Simulation summary

Within PBEsol, ZnCS3 (R-3c) is found to have an energy of formation of 0.00 eV per atom.
Within r²SCAN+U, Sr2Co2O5 (Pm, no. 6) is found to have a volume of 13.2 Å³ per atom. Experiment gives Sr2Co2O5 (Ima2) a volume of 13.36 Å³/atom (diffraction).
A-type lanthanum oxide (-1.5% equibiaxial strain in (0001)) was studied in PBEsol, where its energy relative to the unstrained cell equals 5.677 meV/atom and its mean in-plane stress, positive in tension equals -3.762 GPa.
cubic aluminum arsenide (-0.8% uniaxial strain parallel to [001]) was studied in GW (G₀W₀@PBE), where its theoretical band gap equals 1.95 eV. Measurements on unstrained AlAs (F-43m) find a band gap of 2.17 eV (298 K).
Within PBE, zincblende beryllium selenide (F-43m, no. 216) (-0.75% equibiaxial strain in (001)) is found to have a hole mass (harmonic mean over directions) of 0.357 m_e.
Within r2SCAN, CaRu2Be2 (I4/mmm, no. 139) is found to have a largest atomic moment of 0.89 μB, a magnetisation of 0.29 T, a size of the spin polarisation at Fermi level of 17 % and a lead of parallel spins over the best other order of 2 meV per magnetic atom.
Within GW (G₀W₀@PBE), zinc-blende GaP (F-43m) (+2.4% biaxial strain in the (001) plane, other dimensions held) is found to have a theoretical band gap of 1.89 eV. In the lab, unstrained GaP (zinc blende, F-43m) shows a band gap of 2.26 eV (indirect).
Within r2SCAN, B2 IrAl (Pm-3m) is found to have a volume of 13.4 Å³ per atom.
Within r²SCAN+D3, gallium monochloride (GaCl) (Fm-3m, no. 225) is found to have an energy of formation of -0.72 eV per atom.
ScAlN2 (P3m1) (at 10 GPa) was studied in r2SCAN, where its hole mass (harmonic mean over directions) equals 0.412 m_e.
Within PET-MAD-S 1.6 (machine-learned potential), AgAl6 (R-3, no. 148) is found to have an elastic constant C44 of 40.01 GPa, a Poisson's ratio (Hill average) of 0.308, a longitudinal speed of sound in a polycrystal of 6.038 km/s, a transverse speed of sound in a polycrystal of 3.177 km/s and an elastic Debye temperature of 419.4 K.
Within r²SCAN+rVV10, BeCN2 (P63mc) is found to have a density of 2.28 g/cm³ and a cohesive energy of 5.81 eV/atom.
layered perovskite rubidium lanthanum tantalate was studied in r2SCAN, where its theoretical band gap equals 2.84 eV. As measured, it has a band gap of 3.88 eV (powder, diffuse reflectance).
δ-Pd2Al3 (P-3m1, no. 164) was studied in r²SCAN, for the best-conducting or the mean polarisation (remark: above a zero of ε1 at 1.71 eV that is too damped to count), where its energy of the lowest plasmon for the best-conducting or the mean polarisation equals 16.89 eV.
Within r²SCAN, of the electrons alone, at long wavelengths, BiAl(BO3)2 (R-3, no. 148) is found to have a refractive index of 1.978 and a birefringence of 0.108.
Within r2SCAN, NaLi8NSe3 (Pm-3m, no. 221) is found to have a density of 2.81 g/cm³, an energy above competing phases of 16 meV/atom and a cohesive energy of 3.10 eV/atom.
Y3Al2Si4 (P-6m2, no. 187) was studied in r2SCAN, where its logarithmic mean energy of the phonons that couple in r2SCAN equals 17.9 meV, its London penetration depth without defects in r2SCAN equals 62 nm, its coherence length without defects in r2SCAN equals 123 nm, its spread of the superconducting gap over the Fermi surface in r2SCAN equals 51 % and its product of λ and the phonons' mean square energy in r2SCAN equals 408 meV².
Within PET-OMAD-S (machine-learned potential), wurtzite gallium antimonide (P63mc, no. 186) is found to have a volume of 28.5 Å³ per atom.
Within PBE+D3, LiC (Immm, no. 71) is found to have a theoretical smallest direct gap of 3.208 eV.
InAl3Te6 (P1) was studied in r2SCAN, where its volume equals 33.9 Å³ per atom.
In2O3 (Pbcn) was studied in r2SCAN, where its volume equals 12.3 Å³ per atom. As measured, In2O3 (R-3c) has a volume of 12.61 Å³/atom (diffraction).
SrYMg4 (P63mc) was studied in PET-OMat-S (machine-learned potential) (remark: without LO-TO splitting), where its top optical phonon equals 279 cm⁻¹.
Hg4TeSe3 (P-43m, no. 215) was studied in PET-OMAD-S (machine-learned potential), where its volume equals 30.3 Å³ per atom.
CrHfS2 (Cmcm, no. 63) was studied in r2SCAN, where its density equals 7.30 g/cm³, its energy above competing phases equals 78 meV/atom, its cohesive energy equals 5.21 eV/atom and its states at Fermi level equals 0.23 per eV per atom.